First-principles data

The (110) surface of ZnPt3O6 (space group Cmmm) (ending in half a plane of ZnPt over 2 O, from the bulk band edges) was studied in r2SCAN meta-GGA, where its surface ionization potential (IP) equals 5.08 eV.
A neutral N-on-C antisite defect (N$_{\mathrm{C}}$) in Ti$_4$CrCN$_4$ (space group R$\bar{3}$m) (40-atom supercell) was studied in HISS, where its M$_{tot}$ per cell equals 6.93 μB and its maximum site-projected spin moment equals 2.535 μB.
Within vdW-DF-cx, 1T-HfSe$_2$ is found to have an E$_f$ of -1.33 eV atom⁻¹.
Within HSE06 with spin–orbit coupling, electrons in orthorhombic SiSe$_2$ is found to have a thermopower at 600 K for a doping level of 1e+18 cm⁻³ of -545 uV/K, a thermopower at 600 K for a doping level of 1e+19 cm⁻³ of -348 uV/K, a thermopower at 600 K for a doping level of 1e+20 cm⁻³ of -165 uV/K and a thermopower at 600 K for a doping level of 1e+21 cm⁻³ of -59 uV/K.
The (100) face of rock-salt LaAs was studied in r2SCAN meta-GGA, where its E$_{surf}$ equals 0.63 J m-2.
LiGe$_3$SbTe$_5$ (space group R3m) was studied in r2SCAN meta-GGA, where its calculated VBM–CBM gap equals 0.87 eV.
F incorporated on the O sublattice (F$_{\mathrm{O}}$) in KNaLaNbO$_5$ (space group P4/nmm) (8j position, fractional coordinates 0.02, 0.02, 0.68, at the defect's most favourable allowed chemical potentials) was studied in r²SCAN with HSE06 band edges (remark: further charges may be stable), where its formation energy in the +1 charge state with the Fermi level at the valence band maximum equals -3.10 eV and its formation energy in the -1 charge state with the Fermi level at the valence band maximum equals 6.17 eV.
Within r²SCAN+rVV10, TeSeF (space group P-1) is found to have a free-carrier plasma energy without interband screening of 1.68 eV, a minimum Drude plasma frequency over polarization directions of 0.20 eV, a lowest plasmon frequency of 17.48 eV, a solar absorptance α$_s$ (opaque) of 57 % and a hyperbolic bandwidth of 0.45 eV.
Within HSE06 hybrid DFT, MgZn$_4$Te$_4$S (space group I$\bar{4}$) (remark: without LO-TO splitting) is found to have a highest-frequency Γ mode without LO–TO splitting of 275 cm^-1.
LiSrMgAu2 (space group I-4m2) was studied in r2SCAN meta-GGA, where its magnesium electric field gradient (EFG) asymmetry parameter equals 0.00, its Mg quadrupolar coupling constant C$_Q$ (absolute value) equals 0.892 MHz and its max. NQR freq. (Mg) equals 0.268 MHz.
Within DFT (PBEsol), SrAgBi (space group P63/mmc) is found to have a frequency of the lowest Γ-point optical mode (negative values denote imaginary frequencies) of -30.13 cm^-1.
2H-SnS$_2$ (space group P$\bar{3}$m1) was studied in B3LYP (remark: it relaxed far from the starting structure), where its static relative permittivity equals 9.5. When it is measured, the static permittivity is 6.2 (along c).
Within DFT-LDA, RhPt5Ge2 (space group Cm) is found to have a calculated VBM–CBM gap of 0.00 eV.
orthorhombic tin sesquisulfide (001) covered by orthorhombic BiCuS$_2$(001) was studied in r²SCAN+rVV10 with HSE06 band edges, where its valence band offset of BiCuS$_2$ with respect to Sn$_2$S$_3$ equals -0.0641 eV and its conduction band offset of BiCuS$_2$ with respect to Sn$_2$S$_3$ equals -0.0862 eV.
C$_6$H$_8$BKN$_4$ (space group Cmc2$_1$) was studied in r²SCAN and r²SCAN+rVV10, where its largest electro-optic tensor element r$_{ij}$ equals 1.96 pm/V, its max. electro-optic FOM (n³r) equals 7.65 pm/V and its largest electro-optic n³r normalised to the permittivity along the field equals 2.35 pm/V.
MoWAs2Br2 (space group P3m1) (under biaxial strain of -2% in the (0001) plane) was studied in r²SCAN+rVV10, where its orientationally averaged effective hole mass (harmonic average) equals 1.599 m_0, its strain energy equals 10.92 meV atom⁻¹ and its average in-plane stress (σ$_{xx}$ + σ$_{yy}$)/2 (tensile > 0) equals -4.311 GPa.
RhSbAs (space group P21/c) was studied in r²SCAN with spin–orbit coupling (remark: The undoped crystal's own electrons and holes change the coefficient by 10 μV/K or more up to 10¹⁹ per cm³ at 600 K and up to 10²⁰ at 900 K, and the second set's often at heavier doping and lower temperature too. Those values hang on the gap, and on giving electrons and holes the same relaxation time. r2SCAN usually makes a gap too narrow. HSE06 gives these bands a gap of 0.59 eV), where its thermoelectric power of the undoped crystal at 300 K with density-of-states scattering equals -272 uV/K, its thermoelectric power of the undoped crystal at 600 K with density-of-states scattering equals -107 uV/K and its thermoelectric power of the undoped crystal at 900 K with density-of-states scattering equals -41 uV/K.
K$_2$NaH$_2$IO$_6$·4H$_2$O (space group P$\bar{1}$) was studied in r²SCAN+rVV10 shifted to the HSE06 gap, where its direct absorption edge (α = 1 μm⁻¹) equals 5.39 eV, its calculated absorption threshold measured from the band-gap energy equals 0.63 eV, its direct absorption edge (α = 10 μm⁻¹) equals 5.89 eV, its α at 589 nm (direct transitions only) equals 0.00 per μm and its ideal PCE at 0.5 μm absorber thickness (direct transitions only) equals 0.0 %.
Within HSE06 hybrid DFT, CrMo4 (space group R-3m) is found to have a calculated VBM–CBM gap of 0.00 eV.
Ba$_8$Rh$_3$Au$_2$ (space group C2/m) was studied in r2SCAN meta-GGA, where its total spin magnetic moment with spin-orbit coupling equals 0.59 μB per formula unit.
Within r2SCAN meta-GGA, CaPd4Ge2 (space group P42/mnm) is found to have a reflectance at 450 nm of 55 %, a reflectance at 550 nm of 60 %, a reflectance at 633 nm of 66 % and a reflectance at 650 nm of 66 %.
Within HSE06+BSE, tetragonal CHN (space group I4mm) (at a pressure of 4.5 GPa) is found to have an electron–hole binding energy of the lowest direct excitonic state of 2.654 eV, an optical gap (lowest bright exciton) of 6.074 eV and a real part of the complex refractive index at 589 nm with excitonic effects of 1.783.
Within r²SCAN+rVV10, CH4LiO3P (space group P21/c) is found to have a Li-projected mean phonon frequency of 429 cm^-1, a H-projected mean phonon frequency of 1596 cm^-1, a C-projected mean phonon frequency of 700 cm^-1, a P-projected mean phonon frequency of 603 cm^-1 and an O-projected mean phonon frequency of 490 cm^-1.
Within r2SCAN meta-GGA, Li2PdAuCd4 (space group P4/mmm) is found to have a λ$_{dip}$ (reflectance) of 450 nm and a reflectance at the dip minimum of 41 %.
BaSrZnIn (space group F-43m) was studied in r2SCAN meta-GGA, where its free-carrier plasma energy without interband screening equals 4.11 eV, its lowest plasmon frequency equals 9.11 eV, its quasi-static Q$_{LSPR}$ (−ε$_1$/ε$_2$) at 633 nm equals 0.37, its solar absorptance α$_s$ (opaque) equals 38 %, its luminous transmittance T$_{lum}$ for a 10 nm thin film equals 30 % and its mean imaginary part of the interband dielectric function from 800 to 2500 nm equals 28.
amorphous silicon barium oxide (Si$_{0.66}$Ba$_{0.34}$O$_{1.66}$) was studied in r2SCAN meta-GGA (remark: a learned potential made the glass), where its static relative permittivity ε$_r$ equals 8.328.
Ca$_3$Ni$_6$PdB$_2$ (space group R$\bar{3}$m) was studied in r2SCAN meta-GGA, where its free-carrier plasma energy without interband screening equals 2.63 eV, its minimum Drude plasma frequency over polarization directions equals 2.15 eV, its lowest plasmon frequency equals 9.35 eV, its quasi-static Q$_{LSPR}$ (−ε$_1$/ε$_2$) at 633 nm equals 0.25, its solar absorptance α$_s$ (opaque) equals 41 % and its luminous transmittance T$_{lum}$ for a 10 nm thin film equals 29 %.
Electrons in InB$_5$O$_8$(OH)$_2$ (space group C2) was studied in HSE06 with spin–orbit coupling, where its thermopower at 600 K for a doping level of 1e+18 cm⁻³ equals -621 uV/K, its thermopower at 600 K for a doping level of 1e+19 cm⁻³ equals -423 uV/K, its thermopower at 600 K for a doping level of 1e+20 cm⁻³ equals -232 uV/K and its thermopower at 600 K for a doping level of 1e+21 cm⁻³ equals -76 uV/K.
Zr3Co8Ir (space group R3m) was studied in r2SCAN meta-GGA, where its saturation magnetic polarisation J$_s$ equals 0.78 T and its spin polarization at the Fermi level equals -37 %.
Within r2SCAN meta-GGA, Ta$_4$W (space group I4/m) is found to have a shear modulus G of 75.7 GPa, a tensile modulus of 204 GPa, a lateral contraction ratio ν of 0.34, a ρ$_{calc}$ of 17.1 g/cm3, an incompressibility K of 219 GPa and a universal anisotropic index of 0.05. Measurements on Ta0.8W0.2 (alloy, Im-3m) find a Young's modulus of 269 GPa (polycrystal, powder metallurgy, read from smoothed curve).
Within r2SCAN meta-GGA, Ca$_2$AuIn$_8$ (space group P4/mmm) is found to have a C$_{abs}$/V of a small sphere in water (400–700 nm) of 12 μm²/μm³ and a C$_{abs}$/V of a small sphere in water (700–1350 nm) of 2.4 μm²/μm³.
Within DFT (PBEsol), Bi substituting for Ge in Ta4AlGe (space group I422) (1 in 4) is found to have an electronic density of states near the Fermi level (within about 0.4 eV) of 0.635 states/eV per atom.